First-principles data

| compound | space group | case | functional | remark | result | experiment |
|---|---|---|---|---|---|---|
| monoclinic (N<sub>2</sub>H<sub>5</sub>)(N<sub>5</sub>) | P2<sub>1</sub>/c, No. 14 | - | r2SCAN+rVV10 | - | electron effective mass m<sub>n</sub>* (density of states) 2.6 m_e; N<sub>c</sub> at 300 K 1.1e+20 cm⁻³; energy difference between the first and second conduction bands 0.08 eV; hole effective mass m<sub>p</sub>* 7.6 m_e; m*<sub>DOS</sub>,h 10 m_e; valence band effective density of states N<sub>v</sub> at 300 K 8e+20 cm⁻³ | - |
| AsBr5Cl6 | P-1 | - | r2SCAN+rVV10 shifted to the HSE06 gap | - | calculated absorption onset energy minus bandgap 0.14 eV; photon energy hν at the 10 per micron onset of direct absorption 3.00 eV; α<sub>direct</sub> at λ = 589 nm 0.00 per μm; ideal PCE at 0.5 μm absorber thickness (direct transitions only) 17.1 % | - |
| LaSiAl3 | I4mm | - | r2SCAN+SOC | - | heat of formation -0.40 eV/atom | - |
| orthorhombic ScIrGa | Pnma, No. 62 | - | hybrid DFT (HSE06) | - | D(E) averaged from about 0.4 eV below to about 0.4 eV above E<sub>F</sub> 0.414 states/eV per atom | - |
| rhombohedral PrHBr<sub>2</sub> | R3m, No. 160 | - | r2SCAN+rVV10 | - | energy spacing of the two uppermost valence bands 0.98 eV | - |
| monoclinic Sr<sub>2</sub>SnO<sub>2</sub>S<sub>2</sub> | C2/m, No. 12 | - | r2SCAN shifted to the HSE06 gap | - | refractive index in the long-wavelength limit 2.16; optical dielectric constant 4.64; refractive index at a wavelength of 589 nm 2.23; long-wavelength Δn 0.172; birefringence (λ = 589 nm) 0.212; V-number 20 | - |
| tetragonal CaRuO<sub>4</sub> | I4<sub>1</sub>/amd, No. 141 | - | DFT (r2SCAN) | - | hole eff. mass (ab plane) 4.6 m_e; hole effective mass along c 5.1 m_e | - |
| NaCoScCl6 | P-31c | - | r2SCAN+U | - | electron effective mass in the ab plane 36 m_e | - |
| orthorhombic CaMg<sub>3</sub>O<sub>4</sub> | Pmmm, No. 47 | - | DFT (r2SCAN) | - | electron effective mass m* 0.37 m_e | - |
| orthorhombic CsNiPdF<sub>5</sub> | Imma, No. 74 | - | r2SCAN+U | - | electron effective mass m* 3.00 m_e | - |
| KRhAs2O7 | P-1 | - | hybrid DFT (HSE06) | - | calculated minimum direct energy gap 3.51 eV; calculated fundamental gap including spin–orbit effects 3.44 eV | - |
| monoclinic Al<sub>4</sub>TiO<sub>8</sub> | C2/m, No. 12 | Ti-site Gd | r2SCAN with HSE06 band edges | further charges may be stable | number of unpaired electrons outside 4f shells in charge state 0 1; number of unpaired electrons outside 4f shells in charge state -1 0.00 | - |
| hexagonal Y<sub>3</sub>RhGa<sub>3</sub>Ge<sub>2</sub> | P-62m, No. 189 | - | DFT (r2SCAN) | - | G-modulus 64.1 GPa; Young modulus 157 GPa; ν 0.23; calculated density 6.84 g/cc; hydrostatic bulk modulus 95.3 GPa; A^U 0.39 | - |
| Ca4Ag2InGa | R-3m | (11-20) surface, 13.0 Å film | r2SCAN+SOC | - | workfunction 3.20 eV | - |
| tetragonal Mg<sub>2</sub>NiRh<sub>2</sub>PdZn<sub>2</sub> | P-4m2, No. 115 | - | DFT (r2SCAN) | - | Ni 3d contribution to N(E<sub>F</sub>) in states per eV per Ni atom 0.62; Rh 4d contribution to N(E<sub>F</sub>) in states per eV per Rh atom 0.57; Pd 4d contribution to N(E<sub>F</sub>) in states per eV per Pd atom 0.23; Zn 3d contribution to N(E<sub>F</sub>) in states per eV per Zn atom 0.010 | - |
| tetragonal ZrTi<sub>2</sub>PtN | P4/mmm, No. 123 | - | DFT (r2SCAN) | - | ρλ along the worst axis 15.7 ×10⁻¹⁶ Ω m²; charge-current spin polarization P<sub>j</sub> -7 % | - |
| orthorhombic BiO<sub>2</sub> | Pnna, No. 52 | - | hybrid DFT (HSE06) | - | calculated minimum direct energy gap 2.25 eV; calculated fundamental gap including spin–orbit effects 2.17 eV; calculated smallest same-k valence-to-conduction gap with SOC 2.21 eV | BiO2 (monoclinic, C2/c): optical gap = 2.0 eV (powder, UV-Vis diffuse reflectance); BiO2 (C2/c): optical gap = 2.0 eV (at an unstated temperature) |
| tetragonal ScTi<sub>2</sub>Ga<sub>4</sub> | I4/mmm, No. 139 | no spin | DFT (r2SCAN) | - | average volume per atom 16.7 Å³ per atom | - |
| trigonal TiNi | P31m, No. 157 | - | DFT (r2SCAN) | - | maximum spin moment within an atomic sphere 0.38 μB | - |
| GaVO4 | C2/m | Mo on V's site | r2SCAN with HSE06 band edges | further charges may be stable | N<sub>unpaired</sub> (q = +1) 0.00; N<sub>unpaired</sub> (q = 0) 1 | - |
| monoclinic Sc<sub>5</sub>PSe<sub>5</sub> | C2/m, No. 12 | - | DFT (r2SCAN) | - | volume-normalized absorption cross section of a small nanosphere in water (400–700 nm) 6.9 μm²/μm³; volume-normalized absorption cross section of a small nanosphere in water (700–1350 nm) 16 μm²/μm³ | - |
| tetragonal FeNi<sub>9</sub>Zn<sub>2</sub> | P4/mmm, No. 123 | - | PET-OMat-S (machine-learned potential) | - | heat of formation -0.11 eV/atom | - |
| hexagonal MgAuIn(30-32) surface | P-62m, No. 189 | - | DFT (r2SCAN) | - | surface energy σ 0.72 J/m2 | - |
| amorphous tantalum zirconium oxide (Zr/(Ta+Zr) = 0.12) | - | - | r2SCAN+rVV10 | a learned potential made the glass | harmonic lattice specific heat C<sub>V</sub> at 100 K 0.131 J/(g K); harmonic lattice specific heat C<sub>V</sub> at 150 K 0.192 J/(g K); harmonic lattice specific heat C<sub>V</sub> at 200 K 0.240 J/(g K); harmonic lattice specific heat C<sub>V</sub> at 250 K 0.276 J/(g K); harmonic lattice specific heat C<sub>V</sub> at 300 K 0.303 J/(g K); harmonic lattice specific heat C<sub>V</sub> at 400 K 0.339 J/(g K) | - |